First-principles data

Within r2SCAN+D3(BJ), ordered Sn$_{0.5}$Ge$_{0.5}$Se$_{2}$ (C2/m) is found to have a volume of 24.6 Å³ per atom. Ca3InBi2N (Immm) was studied in r2SCAN+rVV10, where its volume equals 25.4 Å³ per atom. Within DFT (r2SCAN), Hf$_{3}$BN$_{5}$ (P4/ncc) is found to have a volume of 10.0 Å³ per atom. Within DFT (r2SCAN), Au8Al2Si (Immm) is found to have a volume of 17.2 Å³ per atom. MgScGe$_{2}$ (P4/mmm) was studied in DFT (r2SCAN), where its volume equals 18.4 Å³ per atom. SnLiCl$_{3}$ (R3c) was studied in DFT (r2SCAN), where its volume equals 25.6 Å³ per atom. Within r2SCAN+rVV10, InTl$_{2}$I$_{5}$ (Cm) is found to have a volume of 45.5 Å³ per atom. Sn3SeTe2 (C2/c) (-1.6% biaxial strain in the (001) plane) was studied in SOGGA, where its volume equals 28.5 Å³ per atom. Within DFT (r2SCAN), BaPbPdF6 (Aea2) is found to have a volume of 17.2 Å³ per atom. AlNiMg$_{14}$O$_{16}$ (Pmmm) was studied in r2SCAN+U, where its volume equals 9.3 Å³ per atom. Within DFT (r2SCAN), TbFe2Si2 (I4/mmm) is found to have a volume of 15.7 Å³ per atom. Within PBEsol+D3(BJ), KAgBr2 (P4/nmm) is found to have a volume of 29.7 Å³ per atom. Within DFT (r2SCAN), AlWNb (Imma) is found to have a volume of 16.5 Å³ per atom. Within r2SCAN+rVV10, VTlK$_{2}$Te$_{4}$ (I$\bar{4}$2m) is found to have a volume of 35.3 Å³ per atom. Within DFT (r2SCAN), TiCoGe2 (P4/nmm) is found to have a volume of 14.3 Å³ per atom. Within DFT (r2SCAN), AlRuSc$_{2}$ (P4/mmm) is found to have a volume of 17.6 Å³ per atom. Within r2SCAN+rVV10, InBeKI$_{4}$ (P2$_{1}$/m) is found to have a volume of 36.8 Å³ per atom. Ag5NiSn2 (R3m) was studied in PET-OMat-S (machine-learned potential), where its volume equals 18.4 Å³ per atom. Within r2SCAN+rVV10, Mo$_{2}$SiS$_{6}$ (Cmm2) is found to have a volume of 22.2 Å³ per atom. Within DFT (LDA), 1T-PtSe2 (P-3m1) (+1% uniaxial strain along [11-20]) is found to have a volume of 19.8 Å³ per atom. Measurements on unstrained PtSe2 (P-3m1) find a volume of 20.18 Å³/atom (diffraction). Within DFT (r2SCAN), Y4Pd3Pt (P4/mmm) is found to have a volume of 21.3 Å³ per atom. Within DFT-PBEsol, ZrHfSiGeO$_{8}$ (I$\bar{4}$m2) is found to have a volume of 11.3 Å³ per atom. La5Ga3 (I4/mcm) was studied in DFT (r2SCAN), where its volume equals 29.9 Å³ per atom. In the lab, La5Ga3 (P4/ncc) shows a volume of 30.02 Å³/atom (diffraction). tetragonal SnTiO3 (P4mm) was studied in PET-OMAD-S+D3(BJ) (machine-learned potential) (remark: doubtful: it relaxed to a cell whose proportions differ from the given one's by over 8%), where its volume equals 12.2 Å³ per atom.